DFT results

Task: estimate the r²SCAN result for Rb5Au2I (I4/mcm).
Answer: shortest Au–Au distance 2.88 Å, shortest Rb–Au bond length 3.54 Å and shortest Rb–I bond length 3.94 Å

Q: What does GGA-PBEsol give for Rh2Si(331) surface (Fm-3m, no. 225)?
A: The work function is 4.9 eV.

Task: estimate the r²SCAN result for VRh4Ga3 (P4/mmm) (remark: metallic, and in good metals electrons carry most of the heat).
Answer: K/μ 2.71, v_l 5.54 km/s, transverse speed of sound 2.75 km/s, average elastic wave velocity v_m 3.09 km/s, characteristic Debye temperature Θ 385 K and κ_ph,min 1.1 W/m-K

Q: What does r2SCAN+rVV10 give for DyH6O6P3 (C2/m, no. 12)?
A: The effective mass of electrons is 1.60 mₑ.

Q: What does r²SCAN give for As4Ca3Ga2 (C2/c, no. 15) (remark: without LO-TO splitting)?
A: The highest-frequency Γ mode without LO–TO splitting is 263 cm^-1.

Q: What does HSE06+D3 give for LiCd2InTe4 (I-42m)?
A: The ΔH_f is -0.6 eV per atom.

In the lab, unstrained Ta2O5 (Amm2) shows a band gap of 4.0 eV (powder, diffuse reflectance).
Task: estimate the HSE06 result for Ta2O5 (C2/m) (+1.2% uniaxial strain along [100]).
Answer: calculated minimum vertical band gap 4.773 eV

Q: What does r2SCAN+rVV10 give for C4H14F2N2O10P2U2(10-2) surface (P-1, no. 2) (outermost layer OF, subsurface 2 H)?
A: The occupied surface-state level above the bulk VBM is 0.21 eV, the unoccupied surface-state depth (E_c − E_ss) is 0.43 eV and the direction-averaged surface stress (tensile positive) is 0.2 N/m.

Task: estimate the r2SCAN+rVV10 result for GeSbS glass (atomic ratio Ge:Sb:S = 8:22:70) (remark: a learned potential made the glass).
Answer: mass density (ρ) 3.314 g cm⁻³, E 15.452 GPa, mean coordination number 2.440, mean bond length 2.357 Å and formation energy per atom -0.155 eV per atom

Task: estimate the r2SCAN with HSE06 band edges result for TiAl3 on Si(001) (remark: this method failed its lab check).
Answer: Schottky barrier height for electrons 0.19 eV and Schottky barrier height for holes 0.93 eV

Q: What does r2SCAN+rVV10 give for Cl6KRe (F-43m, no. 216)?
A: The real part ε_1 of the complex permittivity for 633 nm light is 4.6 and the Im(ε) at 633 nm is 0.58.

Q: What does r²SCAN give for AgMgAsS4 (I-4)?
A: The lowest optical phonon frequency at Γ (imaginary shown as negative) is 59.79 cm^-1, the one-third of the trace of the high-frequency dielectric tensor is 5.884, the polarization-averaged long-wavelength refractive index is 2.426 and the linear birefringence (e-ray index minus o-ray index) is -0.107.

Q: What does r²SCAN give for BaAu11Ga (C2/m)?
A: The partial DOS of Ba 5d states at E_F per eV and Ba atom is 0.33, the partial DOS of Au 5d states at E_F per eV and Au atom is 0.072, the partial DOS of Ga 4s states at E_F per eV and Ga atom is 0.086 and the partial DOS of Ga 4p states at E_F per eV and Ga atom is 0.42.

Q: What does r²SCAN give for the Si_Y–Hf_Y center in cubic O3Y2 (Ia-3, no. 206)?
A: The metastable double donor level (1+/2+) above E_v is 4.00 eV and the metastable donor level (0/1+) above E_v is 3.23 eV.

Q: What does LAK give for FeO3Si orthopyroxene?
A: The spin contribution to the Fe magnetic moment is 3.51 Bohr magnetons.

Task: estimate the GGA-PBEsol result for AgCuHgPbTe4 (I-4).
Answer: lowest optical phonon frequency at Γ (imaginary shown as negative) 29.69 cm^-1

Q: What does HSE06 give for MgNa2Te2 (Ibam, no. 72)?
A: The calculated band gap E_g is 3.0 eV.

Q: What does r²SCAN give for Sr3Mg2Cu2P4 (P-3m1) (at 600 K)?
A: The third-order force as a percentage of the second-order force for classical thermal displacements is 27, the 4ph percentage of the scattering rate of heat-carrying modes is 12 and the tunnelling contribution as a percentage of thermal conductivity is 9.

Task: estimate the r²SCAN result for AlIrO4 (Cmmm, no. 65).
Answer: C_abs/V of a small sphere in water (400–700 nm) 15 μm²/μm³ and C_abs/V of a small sphere in water (700–1350 nm) 10 μm²/μm³

Task: estimate the HSE06 result for delafossite CuO2Sc (R-3m, no. 166) (under biaxial strain of +4.5% in the (0001) plane) (remark: doubtful).
Answer: direction-averaged hole mass m_h (harmonic mean) 3.156 mₑ

Task: estimate the r²SCAN result for Ag5Pd4Pt (P-1, no. 2).
Answer: elastic tensor component C45 2.8 GPa, elastic tensor component C46 10.7 GPa and elastic tensor component C56 10.7 GPa

Task: estimate the r2SCAN+rVV10 result for Ir2SeTe3Y6 (C2/m, no. 12).
Answer: real part ε_1 of the complex permittivity for 633 nm light 7.4 and Im(ε) at 633 nm 4.9

Q: What does r2SCAN+SOC give for Li2HfSe3 (C2/m)?
A: The SO split-off energy is 0.49 eV, the energy separation of the spin-split valence bands is 0.00 meV, the VB spin-splitting coefficient α is 0.00 eV Å, the SOC-induced conduction-band spin splitting is 0.00 meV and the spin-splitting parameter α of the conduction band is 0.00 eV Å.

Q: What does r²SCAN give for RbTl(H2PO4)2 (P21)?
A: The shortest H–O bond length is 1.02 Å, the shortest P–O bond length is 1.51 Å, the shortest Rb–O bond length is 2.83 Å and the shortest Tl–O bond length is 2.84 Å.

Task: estimate the r2SCAN+rVV10 result for tetragonal TeO2(101)/tetragonal PdS(001).
Answer: ideal work of separation (W_sep) 0.730 J m-2, smallest cross-interface atomic separation 2.09 Å and dipole potential step across the interface -1.03 eV

Q: What does r²SCAN give for BaCu2 (I41/amd, no. 141)?
A: The DOS at the Fermi level is 0.46 per eV per atom.

Q: What does DD-RSH-CAM with spin-orbit coupling give for LiSrGaN2 (P-1)?
A: The calculated band gap E_g is 3.4 eV.

Q: What does r²SCAN give for K2NiF4-type Ba2O4Ru (I4/mmm, no. 139)?
A: The elastic tensor component C11 is 233 GPa, the elastic tensor component C12 is 65.3 GPa, the elastic tensor component C13 is 74.5 GPa, the elastic tensor component C33 is 190 GPa, the elastic tensor component C44 is 42.5 GPa and the elastic tensor component C66 is 66.9 GPa.

Task: estimate the r2SCAN with HSE06 band edges result for the point defect Al_i in Al10O16Zn (R3m, no. 160) (optimal growth conditions for forming the defect) (remark: further charges may be stable).
Answer: midgap formation energy -0.12 eV

Task: estimate the r²SCAN result for AlCuRuZn (Pmmm, no. 47).
Answer: elastic tensor component C11 253 GPa, elastic tensor component C12 147 GPa, elastic tensor component C13 146 GPa, elastic tensor component C22 313 GPa, elastic tensor component C23 69.4 GPa and elastic tensor component C33 301 GPa

Q: What does r²SCAN give for MoSi3 (P-1, no. 2)?
A: The net magnetic moment μ is 0.0 μ_B/atom.

Q: What does r²SCAN give for Ba4Ir3O10(010) surface (Cmce, no. 64) (outermost layer O, subsurface Ba and Ir)?
A: The direction-averaged surface stress (tensile positive) is 0.9 N/m.